Values from experiment

URhSn (Fe2P type, P-62m, 9 atoms per cell, powder, X-ray diffraction) | lab-measured | cell volume V 188.2 Å³, or 20.91 Å³ per atom
H2C2N (Pna21, 40 atoms per cell, 200 K, diffraction) | lab-measured | cell volume V 413.6 Å³, or 10.34 Å³ per atom